Experiment gives V5S8 (C2/m) an ordered moment of 1.5 μB (for V, neutron diffraction). At the r2SCAN level, V5S8 (C2/m, no. 12) (remark: the magnetic order is undecided) shows a largest atom-resolved magnetic moment of 1.78 Bohr magnetons, a magnetization of 0.21 T, an absolute DOS spin polarization at EF of 65 % and an energy advantage of parallel spin alignment over the best alternative arrangement of -17 meV per magnetic atom. According to r2SCAN+U+rVV10, MoCu6O8 (R-3, no. 148) has a largest atom-resolved magnetic moment of 1.29 Bohr magnetons, a magnetization of 0.00 T and an energy advantage of parallel spin alignment over the best alternative arrangement of -51 meV per magnetic atom. At the r2SCAN level, NbVSe8 (P422) shows a largest atom-resolved magnetic moment of 1.11 Bohr magnetons, a magnetization of 0.00 T, an absolute DOS spin polarization at EF of 0.00 % and an energy advantage of parallel spin alignment over the best alternative arrangement of -5 meV per magnetic atom. At the r2SCAN level, AlFe6Ge (R-3m, no. 166) shows a largest atom-resolved magnetic moment of 2.68 Bohr magnetons, a magnetization of 1.78 T, an absolute DOS spin polarization at EF of 62 % and an energy advantage of parallel spin alignment over the best alternative arrangement of 29 meV per magnetic atom. According to r2SCAN+U, Mo12CoZn11O48 (C2, no. 5) (remark: the magnetic order is undecided) has a largest atom-resolved magnetic moment of 2.50 Bohr magnetons, a magnetization of 0.01 T and an energy advantage of parallel spin alignment over the best alternative arrangement of 0.0 meV per magnetic atom. At the r2SCAN+U level, Mn5Fe4O12 (P-1) shows a largest atom-resolved magnetic moment of 3.98 Bohr magnetons, a magnetization of 0.15 T and an energy advantage of parallel spin alignment over the best alternative arrangement of -130 meV per magnetic atom. According to r2SCAN+U, Fe17Cs13O32 (I-4, no. 82) has a largest atom-resolved magnetic moment of 3.88 Bohr magnetons, a magnetization of 0.05 T and an energy advantage of parallel spin alignment over the best alternative arrangement of -325 meV per magnetic atom. According to r2SCAN, TiCrN (P4/nmm, no. 129) has a largest atom-resolved magnetic moment of 1.82 Bohr magnetons, a magnetization of 0.00 T, an absolute DOS spin polarization at EF of 0.00 % and an energy advantage of parallel spin alignment over the best alternative arrangement of -181 meV per magnetic atom.